Compound	Symmetry	Case	Functional	Remark	Result	observed
CuSiB6	R-3m	-	r2SCAN+rVV10	-	crystallographic density Dx 3.67 g/cm^3; atomization energy per atom 5.75 eV/atom	-
AlCuIr₂	P3m1, trigonal	-	r²SCAN	-	lowest zone-center optical phonon frequency (negative if imaginary) 87.50 1/cm	-
2H graphite (carbon)	-	2D slab, N = 3 layers	vdW-DF-cx	-	cleavage energy Ecl 0.51 J m⁻²	-
LuSeF	P6₃/mmc, hexagonal	-	r²SCAN	-	crystallographic density Dx 7.49 g/cm^3; energy above the convex hull of competing phases 45 meV atom⁻¹; atomization energy per atom 5.65 eV/atom	-
Li2ZnCdAs2	P-4m2	-	PBEsol	-	B0 56 GPa	-
Al₃Ag	P6₃/mmc, hexagonal	-	PBEsol	-	computed Eg 0.00 eV	-
NaAuS4O14	P21/c	-	r²SCAN	-	crystallographic density Dx 3.22 g/cm^3; energy above the convex hull of competing phases -23 meV atom⁻¹; atomization energy per atom 4.05 eV/atom	-
BiLi₅S₄	R3̄m, rhombohedral	-	r2SCAN+D4	-	crystallographic density Dx 3.42 g/cm^3; energy above the convex hull of competing phases 21 meV atom⁻¹	-
B3 aluminum arsenide	-	-3% axial strain along [111] at fixed cross-section	PBE	-	average electron effective mass 0.32 m_0	unstrained AlAs (F-43m): electron mass = 0.35 m_e (density-of-states, approximate)
Li	Im-3m	+1.6% biaxial strain in the (001) plane	LDA	-	resistivity–mean free path product in the basal plane 8.979 10⁻¹⁶ Ω m²; ρ × λ parallel to the c axis 8.873 10⁻¹⁶ Ω m²; strain-induced change in total energy -0.192 meV atom⁻¹; average in-plane stress (tensile positive) 0.036 GPa	-
titanium trisulfide	P2₁/m, monoclinic	-	vdW-DF-cx	-	crystallographic density Dx 3.32 g/cm^3; energy above the convex hull of competing phases -53 meV atom⁻¹	density = 3.22 g/cm³ (pycnometry)
Na₄Si₅O₁₂	Ima2, orthorhombic	-	r2SCAN+rVV10	-	static relative permittivity 4.8	-
orthorhombic beryllium silicon nitride	Pna2₁, orthorhombic	-	evGW0 from PBE	-	lowest direct quasiparticle bandgap at the evGW₀ level 7.47 eV	-
TcFe₂NiO₆	R3, rhombohedral	-	r2SCAN+U	-	computed Eg 1.44 eV	-
VTaSe₅	Pm, monoclinic	-1% (001) biaxial strain	LDA	doubtful: the gap is so narrow that the bands may be inverted	average electron effective mass 1.44 m_0	-
NbTaC₂	P321, trigonal	-	r2SCAN+rVV10	-	density of states N(E) averaged over approximately EF ± 0.4 eV 0.506 states/eV per atom	-
MnSrLi₃N₃	R3̄, rhombohedral	-	r²SCAN	-	volume per atom 11.6 Å³/atom	volume = 11.82 Å³/atom (diffraction)
CoCs₂Se₂	Ibam, orthorhombic	-	r2SCAN+rVV10	-	volume per atom 34.3 Å³/atom	-
zinc-blende cadmium telluride	F4̄3m, cubic	+1.2% (001) biaxial strain	B3LYP	-	computed Eg 1.44 eV	unstrained CdTe (sphalerite, F-43m): band gap = 1.5 eV (at Γ)
Nb₂Na₂KO₄	R3̄m, rhombohedral	-	r²SCAN	-	formation energy per atom -2.07 eV/atom	-
rutile magnesium fluoride	-	ε_[001] = +1%, uniaxial	PBE+D3(BJ)	-	average electron effective mass 0.53 m_0	-
Al₂IrLi	Fm3̄m, cubic	-	PET-OMAD-S (machine-learned potential)	-	Voigt–Reuss–Hill shear modulus 55.00 GPa; Young's modulus E in the Hill approximation 144.7 GPa; second-order elastic constant C11 158.8 GPa; second-order elastic constant C12 116.5 GPa; second-order elastic constant C44 102.1 GPa; Hill-averaged Poisson ratio 0.315	-
Na2AgSbS3	P21/m	-	r²SCAN	-	larger of the average electron and hole effective masses 1.26 m_0; mean effective mass ratio max(me*, mh*)/min(me*, mh*) 1.72	-
Ga₂MgN₂	R3̄m, rhombohedral	-	HSE06	-	volume per atom 11.6 Å³/atom	-